According to r2SCAN+rVV10 shifted to the HSE06 gap, Cs2Cu2USe4 (C2/m) has a calculated absorption onset energy minus bandgap of 0.40 eV, a photon energy at which the direct absorption coefficient reaches 10 μm⁻¹ of 2.28 eV, an α$_{direct}$ at λ = 589 nm of 0.56 per μm and a theoretical maximum power conversion efficiency of a 0.5 μm thick solar cell from direct absorption of 17.2 %.
According to r2SCAN+D3(BJ), AlN$_3$Y$_2$ (Immm, #71) has a calculated energy gap of 1.0 eV.
According to r²SCAN, Ba$_3$O$_6$Sb (R$\bar{3}$, #148) has a site-resolved magnetic moment (O) of 0.16 μ_B.
According to rev-vdW-DF2, a Mg$_3$Zr$_4$(0001) slab (P6$_3$/m, #176) (9.9 Å slab) (remark: doubtful: it includes the strain energy of another functional's geometry) has a surface energy σ of 1.3 J m⁻².
At the r2SCAN + SOC level, electron transport in Cu$_2$S$_3$Ti (C2/m, #12) (remark: The undoped crystal's own electrons and holes change the coefficient by 10 μV/K or more up to 10¹⁹ per cm³ at 600 K and up to 10²⁰ at 900 K, and the second set's often at heavier doping and lower temperature too. Those values, of which some even have their sign reversed, hang on the gap, and on giving electrons and holes the same relaxation time. r2SCAN usually makes a gap too narrow) shows a Seebeck coefficient α for a doping density of 1e+19/cm³ at 600 K of -272 μV K⁻¹, a Seebeck coefficient α for a doping density of 1e+20/cm³ at 600 K of -262 μV K⁻¹ and a Seebeck coefficient α for a doping density of 1e+21/cm³ at 600 K of -69 μV K⁻¹.
At the r²SCAN level, substitutional La on the Yb site in NaCl-type ytterbium arsenide (1 out of 16) shows a relative change in volume per atom of 1.740 %.
At the r2SCAN+U+rVV10 level, CeMn2I8 (C2/m) shows a ⟨q$_{Bader}$⟩(Ce) of 1.85 e, a ⟨q$_{Bader}$⟩(Mn) of 1.16 e and a ⟨q$_{Bader}$⟩(I) of -0.52 e.
According to PBEsol, substitutional Sc on the Hf site in hafnium digermanide (P3$_2$12, #153) (1 out of 9) has an energy of substitution of 0.1 eV.
At the r2SCAN+rVV10 level, LaSeCl (Pnma) (at 600 K) shows a cubic-to-harmonic force ratio in percent at classical thermal displacements of 23, a percentage contribution of four-phonon processes to the scattering of heat-carrying phonons of 12 and a coherence contribution to lattice thermal conductivity in percent of 15.
At the HSE06 + SOC level, InSe$_3$Te (P2$_1$/m, #11) shows a σ/τ (undoped, best-conducting axis, 300 K) of 83 ×10¹⁸ per Ω m s, a σ/τ (undoped, best-conducting axis, 600 K) of 84 ×10¹⁸ per Ω m s, a σ/τ (undoped, best-conducting axis, 900 K) of 85 ×10¹⁸ per Ω m s, an undoped electrical conductivity over relaxation time along the second principal axis at room temperature of 17 ×10¹⁸ per Ω m s, an undoped electrical conductivity over relaxation time along the second principal axis at 600 K of 17 ×10¹⁸ per Ω m s and an undoped electrical conductivity over relaxation time along the second principal axis at 900 K of 17 ×10¹⁸ per Ω m s.
At the r²SCAN level, AsIn$_2$P (P4/mmm, #123) ([001]–[110] shear strain: +0.75%) shows a density of states within about 0.2 eV of the Fermi energy of 0.554 states/eV per atom.
At the r²SCAN level, Pt$_3$ScSi$_4$Y$_2$ (P$\bar{4}$m2, #115) shows a shear elastic modulus of 52.1 GPa, a tensile modulus of 139 GPa, a transverse contraction ratio of 0.34, a calculated density of 8.48 g/cm^3, a bulk modulus B of 140 GPa and an elastic anisotropy (universal index) of 0.14.
At the r2SCAN+rVV10 level, LiNO₃·3H₂O (#63) shows an energy separation ΔE to the next valence band of 0.00 eV.
At the r²SCAN level, Ni$_6$SnY$_{12}$ (Im$\bar{3}$, #204) shows a calculated energy gap of 0.0 eV.
According to optPBE-vdW, Ag$_2$GeHgTe$_4$ (I$\bar{4}$2m, #121) (+1.5% (100) biaxial strain) has a volume of 34 Å³ per atom.
At the r2SCAN shifted to the HSE06 gap level, AgBeO$_4$P (I$\bar{4}$, #82) shows a photon energy at which the direct absorption coefficient reaches 1 μm⁻¹ of 5.43 eV, a calculated absorption onset energy minus bandgap of 0.87 eV, a photon energy at which the direct absorption coefficient reaches 10 μm⁻¹ of 7.79 eV, an α$_{direct}$ at λ = 589 nm of 0.00 per μm and a theoretical maximum power conversion efficiency of a 0.5 μm thick solar cell from direct absorption of 0.0 %.
At the HSE06 level, Ru3CoNiAl5 (P4mm) (at 4 GPa) shows a volume of 12 Å³ per atom.
According to PBEsol, PrRuSi (P4/nmm, #129) (lattice parameters set to PrCoSi values) has a nearest-neighbor distance averaged over all atoms of 2.567 Å and an average nearest-neighbor distance at the 4-coordinate Ru site of 2.371 Å.
At the r²SCAN level, VSi2 (Fddd) shows an rms displacement of V along the a axis at 298 K of 0.048 Å, an rms displacement of V along the b axis at 298 K of 0.054 Å, an rms vibrational amplitude of vanadium in the c direction at 298 K of 0.051 Å, an rms displacement of Si along the a axis at 298 K of 0.061 Å, an rms displacement of Si along the b axis at 298 K of 0.070 Å and an rms vibrational amplitude of silicon in the c direction at 298 K of 0.058 Å.
According to r²SCAN, melilite-type Ge$_2$OS$_6$Sr$_2$Zn (remark: signs depend on the cell's orientation) has an electro-optic tensor element r$_{63}$ of 0.47 pm/V and an electro-optic tensor element r$_{41}$ of 0.42 pm/V.
At the r2SCAN+U+rVV10 shifted to the HSE06 gap level, F$_5$MoOTl$_2$ (I4mm, #107) shows a refractive index in the long-wavelength limit of 1.86, a high-frequency relative permittivity of 3.46, a refractive index at 589 nm of 1.90, a long-wavelength Δn of 0.136, a birefringence at 589 nm of 0.151 and an Abbe number of 26.
At the r²SCAN level, B2 RuAl (Pm-3m) shows a volume of 13 Å³ per atom. As measured, it has a volume of 13.39 Å³/atom (diffraction).
According to HSE06 + SOC, electron transport in H$_4$K$_2$Pd (I4/mmm, #139) has a maximum PF/τ at room temperature with a Seebeck coefficient of at least 100 μV/K in magnitude of 4.1 ×10¹⁰ W/(m K² s) and a maximum PF/τ at 600 K with a Seebeck coefficient of at least 100 μV/K in magnitude of 19 ×10¹⁰ W/(m K² s).
At the r2SCAN+D3(BJ)-ATM level, Cu$_2$Ga$_4$P$_2$S$_3$Se (C2, #5) shows a reciprocal of the direction-averaged inverse hole effective mass of 0.384 m₀ and an energy relative to the composition-weighted average of CuGa$_2$PSe$_2$ and CuGa$_2$PS$_2$ in their I$\bar{4}$m2 forms of 0.682 meV per atom.